Computed values

* Mo2ScO6 (#14), (11-1) surface plane: DFT-r2SCAN E_vac − EF 4.56 eV
* Hf2C (#164): DFT-r2SCAN compression modulus 147 GPa
* Zn3Sr2Ba (#123): DFT-r2SCAN R(450 nm) 64 %, R(550 nm) 60 %, R(633 nm) 60 %, R(650 nm) 60 %
* Cr/InGaP2 (001) stack: r2SCAN with HSE06 band edges (remark: this method failed a lab check: a barrier's change between two contacts on one III–V crystal; this method failed a lab check: a barrier's change between two nitrides or other such compounds on Si or Ge) barrier height ΦBn 0.733 eV, barrier height ΦBp 1.00 eV
* D019 Co3Mo, (0001) surface plane, terminated by Co3Mo over Co3Mo: DFT-r2SCAN mean in-plane tensile surface stress 1.9 N/m
* amorphous HfSrO3 on GaN: r2SCAN with hybrid band edges (remark: a learned potential made the glass; this method failed a lab check: barrier for electrons) conduction band offset (HfSrO3 relative to GaN) 1.706 eV
* ordered GeSe0.5Te0.5 (#31): evGW0@PBEsol calculated smallest direct gap 0.949 eV
* EuCsSiS4 (#19): r2SCAN+rVV10 compression modulus 24 GPa
* Sn2CrRbCl8 (#2): r2SCAN+U+rVV10 electric field gradient Vzz at Rb 3.89 ×10²¹ V/m², rubidium electric field gradient (EFG) asymmetry parameter 0.54, size of the Rb NMR quadrupolar coupling CQ 12.6 MHz, highest zero-field quadrupole resonance frequency of the Rb nuclei 6.58 MHz, electric field gradient Vzz at Cr 1.77 ×10²¹ V/m², chromium electric field gradient (EFG) asymmetry parameter 0.48
* VN2F4 (P-1): DFT-PBEsol net spin moment 0.14 Bohr magnetons per atom
* Al3B2As5 (#160): PET-OMAD-S (machine-learned potential) V/N 19.2 Å^3/atom
* PuTlSbO6 (#8): DFT-r2SCAN valence-band effective DOS at 300 K 4.3e+20 cm^-3, spacing between the uppermost valence band and the next one of like spin 0.43 eV, energy separation between the spin-up and spin-down valence-band maxima 0.66 eV
* Co3Ga (Fm-3m): DFT-HSE06 calculated bandgap 0.00 eV
* CaB4S7 (#31): DFT-r2SCAN G-modulus 48.2 GPa, modulus of elasticity 114 GPa, transverse contraction ratio 0.18, density 2.69 g cm⁻³, B 59.2 GPa, universal anisotropic index 0.20
* rhombohedral NdAlO3 (10-14) covered by cubic GaP (110): r2SCAN+rVV10 with HSE06 band edges (remark: 4f levels left out) valence band offset (GaP relative to NdAlO3) 3.02 eV, conduction band offset (GaP relative to NdAlO3) -0.445 eV
* AsSeCl (#11): RPA@r2SCAN (remark: doubtful: it includes the strain energy of another functional's geometry) formation energy -0.36 eV/atom
* Nb2MnPd (P4/mmm): DFT-r2SCAN ratio of absorption cross-section to particle volume for a small sphere suspended in water at wavelengths of 400 to 700 nm 12 μm²/μm³, ratio of absorption cross-section to particle volume for a small sphere suspended in water at wavelengths of 700 to 1350 nm 3.6 μm²/μm³
* tetragonal AlInAs2 (100) [zincblende (110)] covered by tetragonal Cu2ZnSiTe4 (001), coincidence cell 3: r2SCAN+rVV10 with HSE06 band edges valence band offset (Cu2ZnSiTe4 relative to AlInAs2) 0.722 eV, conduction band offset (Cu2ZnSiTe4 relative to AlInAs2) 0.202 eV
* Au4H4Se3S (#8): rVV10 effective mass of electrons 0.33 m₀
* NpBi3Tl3Se8 (#166): r2SCAN+rVV10 energy of cohesion 3.45 eV/atom, density 7.53 g cm⁻³
* AuWTa2 (#65): DFT-r2SCAN DOS at the Fermi level 0.51 per eV per atom
* AlZnPdRh (#99): DFT-r2SCAN formation energy -0.83 eV/atom
* PdAu4Zn5 (P4/mmm): DFT-r2SCAN Drude plasma energy ħΩ_p 8.42 eV, RMS Fermi velocity 12.7 ×10⁵ m/s, ρλ 8.98 ×10⁻¹⁶ Ω m², minimum plasma frequency 7.62 eV, maximum plasma energy ħω_p 8.80 eV, figure of merit ρλ along the optimal transport axis 8.29 ×10⁻¹⁶ Ω m²
* melt-quenched amorphous Se0.71Ag0.22In0.07: r2SCAN+rVV10 (remark: a learned potential made the glass) harmonic cV at 500 K 0.280 J/g·K, harmonic cV at 600 K 0.281 J/g·K
* NaGaS2O8 (#12): DFT-r2SCAN me* along b 0.43 m₀, me*[100] 0.85 m₀, effective mass of electrons along the ab-plane normal 1.1 m₀
* chalcopyrite GaAgSe2, under 1.5 GPa: DFT-PBEsol calculated bandgap 0.29 eV [observed: GaAgSe2 (I-42d) at ambient pressure: band gap = 1.8 eV]
* In2CoZr6 (#189): DFT-r2SCAN magnetization 0.097 T, spin polarization at the Fermi level -7 %
* α-quartz SiO2 (#154), interstitial Cu atom: DFT-HSE06 total magnetization for charge state q = +2 1 μB, total magnetization for charge state q = +1 0 μB
* GaSb-I: r2SCAN+rVV10 G-modulus 35 GPa, modulus of elasticity 87 GPa [observed: shear modulus = 34.2 GPa (isotropic average of measured elastic constants), Young's modulus = 85 GPa (polycrystal, 298 K)]
* U2AcCs3Te6 (#12): r2SCAN+rVV10 hole effective mass along the a axis 6.2 m₀, hole mass along the b-axis 6.6 m₀
* Ba3Si4P6 (P21/m), Ge on P's site, site 2e at 0.1 0.25 0.41, in the growth that favours it most: r2SCAN with HSE06 band edges defect formation energy at the valence band maximum (q = +1) 0.92 eV, defect formation energy at the valence band maximum (q = 0) 0.96 eV, defect formation energy at the valence band maximum (q = -1) 1.67 eV
* ZnCu2GeSe2S2 (#42): DFT-r2SCAN average net Bader charge per Cu atom 0.48 e, average net Bader charge per Zn atom 0.89 e, average net Bader charge per Ge atom 1.16 e, average net Bader charge per Se atom -0.67 e, average net Bader charge per S atom -0.84 e